Crystal  Space group  System  Method  Remark  Result  experimental value
monoclinic barium tin telluride Ba₅SnTe₆  C2/m, No. 12  V_Te, site 4i at 0.26 0 0.74, in the growth that favours it most  r2SCAN+rVV10 with HSE06 band edges  further charges may be stable  formation energy with Fermi level at valence band top (charge +2) 0.07 eV; formation energy with Fermi level at valence band top (charge +1) 1.57 eV; formation energy with Fermi level at valence band top (charge 0) 3.39 eV  -
hexagonal Rh-Au-Zn compound RhAuZn  P6₃/mmc, No. 194  -  HSE06 hybrid DFT  -  calculated band gap with spin-orbit coupling 0.00 eV  -
orthorhombic sodium lithium iron fluoride Na₄LiFeF₈  Cmmm, No. 65  -  r2SCAN+U  -  site moments (Fe) 4.08 μB  -
tetragonal SiO₂ (silicon(IV) oxide)  I4₁/amd, No. 141  -  PBE0  -  calculated smallest direct gap 10.00 eV  SiO2 (P42/mnm): optical gap 8.75 eV (single crystal, 290 K, optical absorption threshold)
triclinic Na₄Ga₄As₃P  P1, No. 1  -  GGA-PBEsol  -  volume 22.6 Å³ per atom  -
Hf2CuC  Cmcm  -  r2SCAN meta-GGA  -  reflectance (450 nm) 41 %; reflectance (550 nm) 48 %; reflectance (633 nm) 50 %; reflectance (650 nm) 51 %  -
monoclinic Zr-Co-In compound Zr₄Co₂In₅  P2/m, No. 10  -  r2SCAN meta-GGA  metallic, and in good metals electrons carry most of the heat  bulk over shear modulus 1.64; longitudinal sound speed 4.79 km/s; transverse sound speed 2.78 km/s; mean sound speed 3.08 km/s; Debye temperature 337 K; minimum lattice thermal conductivity 0.77 W/(m K)  -
Ni3MoO4(TeO3)2  P212121  -  r2SCAN+U  -  bulk over shear modulus 1.65; longitudinal sound speed 4.37 km/s; transverse sound speed 2.53 km/s; mean sound speed 2.81 km/s; Debye temperature 347 K; minimum lattice thermal conductivity 0.91 W/(m K)  -
hexagonal Sc₂AsBi  P6₃/mmc, No. 194  at 1.5 GPa  SevenNet-0 (machine-learned potential)  without LO-TO splitting  top optical phonon 213 cm⁻¹  -
tetragonal Mg-Rh-Ag compound Mg₅RhAg₄  P4/mmm, No. 123  -  r2SCAN meta-GGA  -  interband ε2 (3 eV) 6.5; interband ε2 (5 eV) 2.9  -
orthorhombic GaSbS₃  Pnma, No. 62  -  r2SCAN+rVV10  -  energy above hull 33 meV/atom; cohesive energy 3.55 eV/atom; density 4.20 g/cm³; formation energy with spin-orbit coupling -0.529 eV/atom  -
cubic ytterbium rhodium antimonide Yb₄Rh₇Sb₆  Im-3m, No. 229  -  r2SCAN meta-GGA  -  energy of formation -0.89 eV per atom  -
monoclinic lithium praseodymium oxide LiPrO₂  P2₁/c, No. 14  C_O, site 4e at 0.41 0.24 0.98, in the growth that favours it most  r2SCAN with HSE06 band edges  further charges may be stable  formation energy with Fermi level in mid gap 3.12 eV  -
cubic potassium bismuth neptunium oxide K₂BiNpO₆  Fm-3m, No. 225  -  r2SCAN meta-GGA  -  mean Bader basin volume (K) 19.0 Å³; mean Bader basin volume (Bi) 17.0 Å³; mean Bader basin volume (Np) 13.1 Å³; mean Bader basin volume (O) 15.7 Å³  -
tetragonal Ti-Co-Ni compound Ti₆CoNi  I4/mmm, No. 139  -  r2SCAN meta-GGA  -  net moment 0.00 μB per atom  -
trigonal Nb₁₀Si₆C  P-31m, No. 162  (10-11)-oriented surface, outermost layer Nb, subsurface NbSi  r2SCAN meta-GGA  -  tensile surface stress averaged over directions 1.5 N/m  -
normal spinel magnesium orthostannate  -  -  PET-OMAD-S+D3(BJ) (machine-learned potential)  -  mean lattice thermal conductivity at 300 K 28.61 W/(m K); mean lattice thermal conductivity at 300 K with a single isotope of each element 30.10 W/(m K)  -
α-aluminum(III) oxide  R-3c, No. 167  (V_Al–Hᵢ) defect complex  HSE06 hybrid DFT  the host may rearrange around v_Al–H_i(+1); v_Al can rearrange into a lower defect  binding energy (positive if they attract) (v_Al(0) + H_i(+1) → v_Al–H_i(+1)) 1.86 eV  -
orthorhombic HfZr₂NiIr₂Ga₃  Amm2, No. 38  (010)-oriented surface, outermost layer Zr, subsurface Ir  r2SCAN meta-GGA  -  tensile surface stress averaged over directions 1.9 N/m  -
monoclinic Mn-Pd-Cu compound MnPd₃Cu  C2/c, No. 15  -  r2SCAN meta-GGA  -  mean Bader charge (Mn) 0.94 e; mean Bader charge (Pd) -0.37 e; mean Bader charge (Cu) 0.16 e  -
TiNbMoAl  P4mm  +5.4% shear strain between [001] and [110]  HSE06 hybrid DFT  -  calculated band gap 0.00 eV  -
rhombohedral scandium tungsten oxide Sc₆WO₁₂  R-3, No. 148  Cl_O, site 18f at 0.02 0.18 0.88  r2SCAN with HSE06 band edges  further charges may be stable  transition level above valence band (+1/0) 3.65 eV; transition level below conduction band (+1/0) 1.01 eV  -
tetragonal Mg-Ni-Pt-Pd compound Mg₆NiPtPd₄  I4/mmm, No. 139  +1.6% uniaxial strain along [001], other dimensions held  MACE-MPA-0 (machine-learned potential)  doubtful: it relaxed to a cell whose proportions differ from the given one's by over 8%  lowest optical phonon at the zone centre (negative if imaginary) 71.43 cm⁻¹  -
rhombohedral Zr₄N₃H  R3m, No. 160  -  isotropic Eliashberg theory in r2SCAN  -  superconducting temperature by isotropic Eliashberg theory 0.4 K  -
orthorhombic strontium copper oxide Sr₂Cu₂O₅  Ima2, No. 46  -  r2SCAN meta-GGA  -  mean Bader basin volume (Sr) 15.9 Å³; mean Bader basin volume (Cu) 9.7 Å³; mean Bader basin volume (O) 13.2 Å³  -
tetragonal strontium gold germanide SrAu₃Ge  P4/nmm, No. 129  -  r2SCAN meta-GGA  -  shear modulus 23.3 GPa; Young's modulus 63.8 GPa; Poisson ratio 0.37; density 11.3 g/cm³; hydrostatic bulk modulus 77.3 GPa; universal anisotropy index 1.2  -
tetragonal Zr-Ta-Ni compound Zr₂TaNi  P4/mmm, No. 123  -  r2SCAN meta-GGA  -  states at Fermi level with spin-orbit coupling 0.71 per eV per atom; cohesive energy with spin-orbit coupling 5.92 eV/atom  -
triclinic C₄H₂₀B₄Cl₂N₂O₆  P-1, No. 2  +2.4% uniaxial strain along [010]  G0W0+BSE  -  binding energy of the lowest direct exciton 2.452 eV; energy of the lowest bright exciton 5.355 eV; refractive index at 589 nm with excitons 1.573  -
Au(111) (Fm-3m)/TiS₃(001) (P2₁/m) interface, fit 2  -  -  r2SCAN+rVV10  this method failed a lab check: work of separation  work of separation 0.633 J/m²  -
monoclinic La-Pt-Zn compound LaPt₂Zn₃  C2/m, No. 12  -  r2SCAN meta-GGA  -  field gradient Vzz (La) -6.09 ×10²¹ V/m²; field gradient's asymmetry (La) 0.76; quadrupole coupling size (La) 30.3 MHz; highest NQR line (La) 6.10 MHz  -
tetragonal copper mercury aluminum selenide CuHg₂AlSe₄  I-4, No. 82  -  HSE06 hybrid DFT  -  calculated smallest direct gap 0.868 eV; hole mass (harmonic mean over directions) 0.230 m_e  -
monoclinic manganese mercury chloride MnHgCl₂  C2/m, No. 12  +2.4% biaxial strain in the (010) plane  PBEsol+DMFT  -  calculated band gap 1.94 eV  -